Simulation summary

## alpha-As, under uniaxial strain of +4.5% in the [11-20] direction
MS-B86bl results
remark: doubtful: the k-mesh, or the interpolation on it, may be too coarse
density of states within about 0.2 eV of the Fermi level: 0.096 states/eV per atom

## Zr3TaGa2 (P-3m1, trigonal)
PBEsol results
density of states within about 0.2 eV of the Fermi level: 0.777 states/eV per atom

## TiAu2Cu (P4mm, tetragonal)
LDA results
density of states within about 0.2 eV of the Fermi level: 0.956 states/eV per atom
mean Fermi velocity: 1.975 10⁵ m/s
spin polarisation near the Fermi level: 9.99 %
largest spin moment on one atom: 0.217 μB

## Mn2ZnC (R3m, rhombohedral), (11-20) surface plane, 8.4-Å-thick slab
r²SCAN results
density of states within about 0.2 eV of the Fermi level: 0.425 states/eV per atom
spin polarisation near the Fermi level: -5.09 %
largest spin moment on one atom: 3.245 μB

## ZrPd2Zn2, thin (100)-oriented layer, around 11 Å in thickness, indices relative to the ordered structure's axes, outermost Pd exchanged for Au
PBEsol results
density of states within about 0.2 eV of the Fermi level: 0.687 states/eV per atom

## TiNbGaC (P-6m2)
LDA results
density of states within about 0.2 eV of the Fermi level: 0.300 states/eV per atom

## Hf2Zr3N4 (P-3m1), (10-11) surface, 8.2 Å film
LDA results
density of states within about 0.2 eV of the Fermi level: 0.448 states/eV per atom

## AgGaSSe (R3m, rhombohedral)
rVV10 results
density of states within about 0.2 eV of the Fermi level: 0.562 states/eV per atom

## Mg3Zr (P4/mmm, tetragonal)
rSCAN results
density of states within about 0.2 eV of the Fermi level: 0.576 states/eV per atom
mean Fermi velocity: 5.193 10⁵ m/s

## HfPt2Se5Te (P3m1, trigonal), biaxially strained by +1.5% in the (0001) plane, cell otherwise fixed
HSE12s+SOC results
density of states within about 0.2 eV of the Fermi level: 0.061 states/eV per atom

## Sc2GeS (R-3m)
r²SCAN results
density of states within about 0.2 eV of the Fermi level: 0.225 states/eV per atom
mean Fermi velocity: 5.159 10⁵ m/s
Drude plasma energy (mean over directions): 2.855 eV
Drude plasma energy (in the basal plane): 3.011 eV
Drude plasma energy (along c): 2.513 eV
resistivity times mean free path, ρλ (mean over directions): 34.39 10⁻¹⁶ Ω m²

## FrPtF6 (R-3m)
r²SCAN results
density of states within about 0.2 eV of the Fermi level: 1.652 states/eV per atom

## Mo2ReSSe5 (Cm, monoclinic), -0.8% (001) biaxial strain
mBEEF results
density of states within about 0.2 eV of the Fermi level: 0.487 states/eV per atom

## TaMo8 (I4/mmm, tetragonal), P = 3 GPa
WC results
density of states within about 0.2 eV of the Fermi level: 0.528 states/eV per atom

## Y3Pd2In3 (P-62m, hexagonal), biaxially strained by -2.4% in the (0001) plane, cell otherwise fixed
PBEsol results
density of states within about 0.2 eV of the Fermi level: 0.616 states/eV per atom
energy relative to the unstrained cell: 17.00 meV/atom
mean in-plane stress, positive in tension: -5.246 GPa

## TiV3In2C2 (P3m1, trigonal)
PBEsol results
density of states within about 0.2 eV of the Fermi level: 0.596 states/eV per atom

## MgPt2 (Fd-3m), on the lattice of MgNi2
HSE06 results
density of states within about 0.2 eV of the Fermi level: 0.320 states/eV per atom

## L10 CoPt (P4/mmm), +1.5% biaxial strain in the (001) plane
PBEsol results
density of states within about 0.2 eV of the Fermi level: 1.189 states/eV per atom
mean Fermi velocity: 3.717 10⁵ m/s
spin polarisation near the Fermi level: -63.85 %
largest spin moment on one atom: 1.856 μB
orbital moment of the most magnetic element: 0.090 μB
energy relative to the unstrained cell: 6.939 meV/atom
lab value: CoPt (P4/mmm): ordered moment 1.7 μB (for Co, on a powder)

## WCo5 (P-62m), (10-10) surface, 15.1 Å film
HSE06 results
remark: doubtful: the cells may be in different spin or electronic states, so their differences needn't come from the stated change
density of states within about 0.2 eV of the Fermi level: 0.353 states/eV per atom
spin polarisation near the Fermi level: 19.22 %
largest spin moment on one atom: 2.009 μB

## BaRh2P2 (I4/mmm, tetragonal)
WC results
density of states within about 0.2 eV of the Fermi level: 0.630 states/eV per atom

## PdNi2In (P4/mmm)
LDA (VWN) results
density of states within about 0.2 eV of the Fermi level: 1.171 states/eV per atom
mean Fermi velocity: 2.345 10⁵ m/s
spin polarisation near the Fermi level: -23.58 %
largest spin moment on one atom: 0.182 μB

## La2PdCuGe2 (P-6m2, hexagonal)
r²SCAN results
density of states within about 0.2 eV of the Fermi level: 0.488 states/eV per atom

## CoS (I4/m, tetragonal)
vdW-DF3-opt2 results
density of states within about 0.2 eV of the Fermi level: 0.712 states/eV per atom

## AgCu4CoSn2 (Pmm2, orthorhombic), -2% (010) biaxial strain
r²SCAN results
density of states within about 0.2 eV of the Fermi level: 0.274 states/eV per atom
spin polarisation near the Fermi level: -9.66 %
largest spin moment on one atom: 1.784 μB
energy relative to the unstrained cell: -16.41 meV/atom
mean in-plane stress, positive in tension: -2.071 GPa

## PdPtAgGa (I4/mmm, tetragonal), +1% (001) biaxial strain
HSE06 results
density of states within about 0.2 eV of the Fermi level: 0.221 states/eV per atom
energy relative to the unstrained cell: 1.158 meV/atom
mean in-plane stress, positive in tension: 1.379 GPa

## Mg2CoAg (P4/mmm)
SCAN+rVV10 results
remark: doubtful: a missing or small moment may come from starting with too little spin, or none
density of states within about 0.2 eV of the Fermi level: 0.356 states/eV per atom
mean Fermi velocity: 5.452 10⁵ m/s

## CdPdAu6 (I4/mmm, tetragonal), P = 2 GPa
PBEsol results
remark: doubtful
density of states within about 0.2 eV of the Fermi level: 0.304 states/eV per atom

## CrPt3 (P63/mmc, hexagonal)
r²SCAN results
density of states within about 0.2 eV of the Fermi level: 1.331 states/eV per atom
spin polarisation near the Fermi level: 44.44 %
largest spin moment on one atom: 3.268 μB
lab value: CrPt3 (Pm-3m): ordered moment 2.88 μB (for Cr, polarized neutron diffraction)

## C40 VSi2 (P6222), +1.2% uniaxial strain along [11-20]
PBEsol results
density of states within about 0.2 eV of the Fermi level: 0.581 states/eV per atom
energy relative to the unstrained cell: 2.027 meV/atom
uniaxial stress, positive in tension: 4.346 GPa

## Pd3Zn2Al (Cmmm)
vdW-DF-C09 results
density of states within about 0.2 eV of the Fermi level: 0.360 states/eV per atom

## VPd (P4/mmm, tetragonal)
PBEsol results
density of states within about 0.2 eV of the Fermi level: 0.923 states/eV per atom
mean Fermi velocity: 3.923 10⁵ m/s
shear modulus (Hill average): 105.2 GPa
Young's modulus (Hill average): 272.6 GPa
elastic constant C11: 433.8 GPa
elastic constant C12: 78.23 GPa

## W7Cr6 (R-3m), (10-11) surface, 12.4 Å film
BEEF-vdW results
density of states within about 0.2 eV of the Fermi level: 1.038 states/eV per atom